{"formula": "Bi2O2Se", "sg": "I4/mmm", "case": "S substituting for Se, 1 in 5", "xc": "DSH", "calculated largest energy gap near the Fermi level [eV]": 1.225, "calculated occupied-unoccupied gap [eV]": 1.225}
{"formula": "Cs2RuCl2Br4", "sg": "I4/mmm, no. 139", "case": "neutral Cl_{Br}, supercell of 36 atoms", "xc": "HSE06", "remark": "doubtful", "calculated largest energy gap near the Fermi level [eV]": 1.506, "calculated occupied-unoccupied gap [eV]": 1.506}
{"formula": "cadmium diarsenide (CdAs2)", "sg": "I4_122, no. 98", "case": "Pt_{As}, 1-in-16 replacement", "xc": "HSE06", "calculated largest energy gap near the Fermi level [eV]": 0.516, "calculated occupied-unoccupied gap [eV]": 0.000, "measured": "undoped CdAs2 (I4122): band gap = 0.99 eV (300 K, optical absorption)"}
{"formula": "MgMn2Cl6", "sg": "C2/m, no. 12", "case": "neutral V_{Mg}, supercell of 36 atoms", "xc": "HSE06", "remark": "not the ground state", "calculated largest energy gap near the Fermi level [eV]": 2.199, "calculated occupied-unoccupied gap [eV]": 1.205, "net spin magnetization integrated over the cell [μB]": 38, "largest on-site spin moment [μB]": 4.606}